GGA-PBE predicts that the (11$\bar{2}$0) surface plane of ordered PbS$_{0.5}$Se$_{0.5}$ (space group R$\bar{3}$m) (thickness t = 10.8 Å) has a valence band maximum below the vacuum level of 4.43 eV.
r2SCAN+rVV10 gives LiZrPdTl (space group F$\bar{4}$3m) a cell volume per atom of 17.3 A^3/atom.
GGA-PBE predicts that Rh$_2$Pd$_2$AuIn$_6$ (space group P4/mmm) has a ρ of 10.15 g/cm3, an E$_{coh}$ of 3.59 eV per atom and a DOS at the Fermi level of 0.47 per eV per atom.
r²SCAN gives alpha-Zr (space group P63/mmc) (at 4 GPa) a lowest optical-branch frequency at the BZ center (negative for an imaginary mode) of 84.80 cm⁻¹, a phonon-limited in-plane resistivity ρ$_{ab}$ at 300 K of 44.15 micro-ohm cm, a phonon-limited resistivity along the c axis at 300 K of 36.26 micro-ohm cm, an electron-phonon interaction constant lambda of 0.574 and an electronic MFP λ$_e$ (T = 300 K) of 3.893 nm. In experiments on Zr (P63/mmc) at ambient pressure, the resistivity is 42.9 μΩ cm (298 K) and the electron–phonon coupling constant is 0.41 (empirical value). In experiments on Zr (hcp, P63/mmc) at ambient pressure, the resistivity is 40 μΩ cm (293 K).
r²SCAN gives Na$_2$Sm$_2$Hg$_2$Tl$_3$ (space group P$\bar{3}$m1) a cell volume per atom of 26.6 A^3/atom.
LDA gives rock-salt LaSb (space group Fm-3m) (-3% biaxial strain in the (001) plane) a cell volume per atom of 31.2 A^3/atom. In experiments on unstrained LaSb (Fm-3m), the volume is 34.17 Å³/atom (diffraction).
r²SCAN gives RhBeAl (space group P4/nmm) a ρ of 6.41 g/cm3, an E$_{coh}$ of 4.92 eV per atom and a DOS at the Fermi level of 0.212 per eV per atom.
GGA-PBE predicts that AuScS$_2$ (space group R$\bar{3}$m) has a ρ of 5.48 g/cm3, a decomposition energy ΔE$_d$ (compound minus competing phases) of 24 meV atom⁻¹ and an E$_{coh}$ of 4.54 eV per atom.